Computed values

1. MgCdSSe(0 1 0) [#8], d_slab = 4.2 Å: HISS calculated direct band gap 4.046 eV
2. rock-salt CdS, +2% (001) biaxial strain: SCAN0 calculated direct band gap 3.508 eV [measured: unstrained CdS (wurtzite, P63mc): band gap 2.5 eV (bulk)]
3. zinc-blende SiGe, under 3 GPa: DFT-r2SCAN calculated direct band gap 2.503 eV
4. CdHg4Te5 [#160]: HISS calculated direct band gap 0.478 eV, hole effective mass m_h* harmonically averaged over directions 0.085 m_0 [measured: CdHg4Te5 (alloy, F-43m): hole mass 0.7 m_e (heavy holes, analysis of Hall coefficient and conductivity); Hg0.8Cd0.2Te (alloy, F-43m): band gap 0.16 eV (298 K, optical absorption)]
5. CaO2 [Cmcm], +1.5% biaxial strain in the (001) plane: AM05 calculated direct band gap 2.861 eV
6. CaMg3H4As4 [#3]: DFT-r2SCAN (remark: doubtful: it relaxed to a cell whose proportions differ from the given one's by over 8%) calculated direct band gap 1.692 eV
7. HgBe7S5Se3 [P3m1]: DFT-HSE06 calculated direct band gap 2.076 eV, hole effective mass m_h* harmonically averaged over directions 0.711 m_0, median optical transition energy 7.898 eV
8. Mg2V2O7 [C2/m]: DFT-HSE06 calculated direct band gap 4.268 eV, hole effective mass m_h* harmonically averaged over directions 2.124 m_0